compound & symmetry & theory & remark & result & expt. \\
\hline
tetragonal BaMn2P2 & I4/mmm & RPBE & - & P-wave velocity 4.39 km s⁻¹; speed of sound (shear) 2.64 km s⁻¹; Debye temperature (ΘD) 312 K & Debye temperature 348 K (ThCr2Si2-type tetragonal, single crystal, calorimetric, low-temperature heat capacity) \\
amorphous Si54B27Zn14Ca5 oxide & - & r2SCAN+rVV10 & a learned potential made the glass & compressional wave velocity 4.90 km s⁻¹; transverse elastic wave velocity 2.85 km s⁻¹ & - \\
amorphous B56Al18Mg18Si8 oxide & - & r2SCAN+rVV10 & a learned potential made the glass & compressional wave velocity 5.87 km s⁻¹; transverse elastic wave velocity 3.32 km s⁻¹ & - \\
Co2Al5 & P63/mmc & MS2 & - & P-wave velocity 7.56 km s⁻¹; speed of sound (shear) 4.46 km s⁻¹; Debye temperature (ΘD) 617 K & Debye temperature 601 K (single crystal, calorimetric, relaxation calorimetry) \\
melt-quenched amorphous silicon boron strontium oxide (B/(Si+B+Sr) = 0.24, Sr/(Si+B+Sr) = 0.2) & - & r2SCAN+rVV10 & a learned potential made the glass & compressional wave velocity 4.95 km s⁻¹; transverse elastic wave velocity 2.83 km s⁻¹ & - \\
rhombohedral B6P & R-3m & revPBE & - & P-wave velocity 13.2 km s⁻¹; speed of sound (shear) 8.57 km s⁻¹; Debye temperature (ΘD) 1350 K & Debye temperature 1160 K (boron carbide type, from elastic constants, sound velocities) \\
melt-quenched amorphous silicon aluminum titanium boron oxide (Al/(Si+Al+Ti+B) = 0.16, Ti/(Si+Al+Ti+B) = 0.15, B/(Si+Al+Ti+B) = 0.11) & - & r2SCAN+rVV10 & a learned potential made the glass; the cells have voids & compressional wave velocity 5.52 km s⁻¹; transverse elastic wave velocity 3.26 km s⁻¹ & - \\
amorphous Si78B13Ca9 oxynitride with 71% N & - & r2SCAN+rVV10 & a learned potential made the glass & compressional wave velocity 8.55 km s⁻¹; transverse elastic wave velocity 4.90 km s⁻¹ & - \\
RbBi2 & Fd-3m & LDA & - & P-wave velocity 2.55 km s⁻¹; speed of sound (shear) 1.19 km s⁻¹; Debye temperature (ΘD) 123 K & Debye temperature 127 K (single crystal, calorimetric, low-temperature specific heat) \\
NiO & Fm-3m & rev-vdW-DF2 & - & P-wave velocity 6.70 km s⁻¹; speed of sound (shear) 3.35 km s⁻¹; Debye temperature (ΘD) 532 K & longitudinal speed of sound 6.58 km/s (298 K), transverse speed of sound 3.65 km/s (298 K), Debye temperature 595 K (NaCl structure, calorimetric) \\
melt-quenched amorphous silicon boron oxide (Si0.77B0.23O1.885) & - & r2SCAN+rVV10 & a learned potential made the glass & compressional wave velocity 5.18 km s⁻¹; transverse elastic wave velocity 3.10 km s⁻¹ & - \\
orthorhombic YNiC2 & Amm2 & rev-vdW-DF2 & - & P-wave velocity 7.08 km s⁻¹; speed of sound (shear) 4.12 km s⁻¹; Debye temperature (ΘD) 589 K & YNiC2 (Cm): Debye temperature 582 K (calorimetric, relaxation calorimetry) \\